Computed values

rhombohedral perovskite LaNiO<sub>3</sub> | r2SCAN+U | mean coefficient of linear thermal expansion at 100 K 4.9 10⁻⁶/K | mean coefficient of linear thermal expansion at 200 K 8.7 10⁻⁶/K | mean coefficient of linear thermal expansion at 300 K 10.4 10⁻⁶/K | mean coefficient of linear thermal expansion at 400 K 11.2 10⁻⁶/K | mean coefficient of linear thermal expansion at 500 K 11.6 10⁻⁶/K | mean coefficient of linear thermal expansion at 700 K 12.1 10⁻⁶/K [experimental value: linear thermal expansion coefficient 12.5 10⁻⁶/K (rhombohedral)]
Ca<sub>6</sub>In<sub>2</sub>ON (space group Fm-3m) | r²SCAN | volume per atom 23.4 Å³ per atom
manganese telluride (space group I4/m) | r²SCAN (remark: doubtful: the cell is unstable against strain in DFT) | Voigt–Reuss–Hill shear modulus 13.86 GPa | E<sub>Hill</sub> 37.10 GPa | C11 45.80 GPa | C12 31.39 GPa | C13 26.94 GPa | C33 96.25 GPa [experimental value: MnTe (F-43m): Young's modulus 34 GPa (film, nanoindentation on the)]
4H-silicon carbide, defect pair of germanium replacing silicon and oxygen replacing carbon | r²SCAN | charge-state transition level (2+/+) referenced to the VBM 1.42 eV | charge-state transition level (+/0) referenced to the VBM 1.80 eV
Ti<sub>8</sub>N<sub>5</sub> (001) (space group P-4m2), terminated by Ti over 2 N | r²SCAN | vacuum work function 2.82 eV
SrLa<sub>2</sub>O<sub>4</sub> (space group P3m1) | r2SCAN+rVV10 | bulk modulus K 110 GPa
Sc<sub>6</sub>AuSb<sub>2</sub> (space group P-62m), 121Sb Mössbauer parameters | r²SCAN | δ(Sb) relative to InSb 1.85 mm/s | quadrupole coupling eQV_zz at the Sb site -0.16 mm/s | electric field gradient V<sub>zz</sub> at Sb 0.37 ×10²¹ V/m² | (V<sub>xx</sub> − V<sub>yy</sub>)/V<sub>zz</sub> at the Sb site 0.00
Ag<sub>4</sub>CoF<sub>7</sub> (space group P-1) | HSE06 | magnitude of the largest Co magnetic moment within atomic spheres 3.16 μB | magnitude of the largest F magnetic moment within atomic spheres 0.14 μB
Ti<sub>3</sub>CoNi<sub>2</sub> (space group P-3m1) | r²SCAN | net magnetic moment μ 0.22 Bohr magnetons per atom
SrMg3Ag2 (space group P6/mmm) | r²SCAN | interband ε<sub>2</sub> at 3 eV 3.0 | interband ε<sub>2</sub> at 5 eV 2.3
Y<sub>2</sub>Co<sub>2</sub>CSi<sub>2</sub> (space group C2/m), at 1.5 GPa | PBEsol+DMFT | maximum long-time d-shell magnetic moment in the paramagnetic phase 0.129 μB | max. d-shell μ<sub>inst</sub> 1.413 μB | quasi-particle mass in units of the bare band mass 1.165
Ag<sub>2</sub>HgF<sub>8</sub> (space group P4/mcc) | r²SCAN | net magnetic moment μ 0.00 Bohr magnetons per atom